Calculated properties

HSE gives Cs2CdCr4O14·2H2O (space group P-1, triclinic) a computed minimum direct energy gap of 4.20 eV and a computed band gap in the presence of spin-orbit coupling of 4.18 eV.
HSE predicts that thallium barium uranium selenide (TlBaUSe4) (space group I4mm, tetragonal) has a computed minimum direct energy gap of 1.62 eV.
HSE predicts that silver mercury chloride (Ag2HgCl4) (space group I-4, tetragonal) has a computed minimum direct energy gap of 2.30 eV, a computed band gap in the presence of spin-orbit coupling of 2.05 eV and a computed direct gap Eg,dir with spin-orbit coupling included of 2.28 eV.
HSE predicts that hafnium zirconium tantalum oxide (HfZrTa2O9) (space group Pm, monoclinic) has a computed minimum direct energy gap of 4.63 eV, a mass density of 7.10 g/cm3 and an energy relative to competing phases of 12 meV per atom.
r²SCAN+rVV10 gives sodium protactinium bromide (Na2PaBr6) (space group P-31c, trigonal) a computed minimum direct energy gap of 1.29 eV and a computed band gap in the presence of spin-orbit coupling of 1.05 eV.
HSE predicts that Ca3Ga2Te2O12 (space group I-42d, tetragonal) has a computed minimum direct energy gap of 3.38 eV.
HSE gives NaLi2SbCl6 (space group R3, rhombohedral) a computed minimum direct energy gap of 4.41 eV, a computed band gap in the presence of spin-orbit coupling of 4.25 eV and a computed direct gap Eg,dir with spin-orbit coupling included of 4.26 eV.
r²SCAN predicts that RhSnSbO6 (space group Pc) has a computed minimum direct energy gap of 0.65 eV.
HSE predicts that yttrium silver neptunium sulfide (YAgNpS4) (space group Imma, orthorhombic) has a computed minimum direct energy gap of 2.40 eV.
HSE predicts that C8H20N2O2S (space group C2/c, monoclinic) has a computed minimum direct energy gap of 6.92 eV and a computed band gap in the presence of spin-orbit coupling of 6.92 eV.
HSE gives Fr3RbTe2O8 (space group P-3m1, trigonal) a computed minimum direct energy gap of 4.75 eV, a computed band gap in the presence of spin-orbit coupling of 4.67 eV and a computed direct gap Eg,dir with spin-orbit coupling included of 4.67 eV.
HSE gives KCaAsI6 (space group P312, trigonal) a computed minimum direct energy gap of 3.23 eV, a computed band gap in the presence of spin-orbit coupling of 2.92 eV and a computed direct gap Eg,dir with spin-orbit coupling included of 2.94 eV.
GGA-PBEsol gives lead bismuth vanadium oxide (Pb3BiV3O12) (space group Cc, monoclinic) a computed minimum direct energy gap of 2.65 eV.
HSE predicts that spinel FeRh2S4 has a computed minimum direct energy gap of 1.61 eV and a computed band gap in the presence of spin-orbit coupling of 1.44 eV.
HSE predicts that V2Te2O9 (space group Fdd2, orthorhombic) has a computed minimum direct energy gap of 3.75 eV, a mass density of 4.67 g/cm3 and an energy relative to competing phases of 20 meV per atom. Experiment gives it a band gap of 2.0 eV (single crystal, absorption edge).
r²SCAN+U gives La3Ni2IrO9 (space group C2/c) a computed minimum direct energy gap of 0.31 eV.
r²SCAN+rVV10 gives KHgRhCl6 (space group P-31c) a computed minimum direct energy gap of 2.29 eV and a computed band gap in the presence of spin-orbit coupling of 2.27 eV.
HSE predicts that Ba2Ca2Zn3As3F5 (space group P4/nmm, tetragonal) has a computed minimum direct energy gap of 0.70 eV.
HSE predicts that C3H2O4 (space group P4_12_12, tetragonal) has a computed minimum direct energy gap of 5.43 eV and a computed band gap in the presence of spin-orbit coupling of 5.43 eV.
r²SCAN+rVV10 gives potassium plutonium bromide (KPuBr4) (space group C2/m, monoclinic) a computed minimum direct energy gap of 0.91 eV.
HSE predicts that Cs3AtCl2 (space group P-3m1, trigonal) has a computed minimum direct energy gap of 4.31 eV, a computed band gap in the presence of spin-orbit coupling of 3.45 eV and a computed direct gap Eg,dir with spin-orbit coupling included of 3.45 eV.
HSE predicts that Ba2ZnGe2O7 (space group P-421m) has a computed minimum direct energy gap of 5.17 eV and a computed band gap in the presence of spin-orbit coupling of 5.04 eV.
HSE predicts that Tb4GaSbS9 (space group Aea2, orthorhombic) (at the r2SCAN geometry) (remark: 4f levels left out) has a computed minimum direct energy gap of 3.16 eV. As measured, it has a band gap of 2.44 eV (orthorhombic).
HSE predicts that AgSeCN (space group R3m, rhombohedral) has a computed minimum direct energy gap of 3.26 eV and a computed band gap in the presence of spin-orbit coupling of 2.86 eV.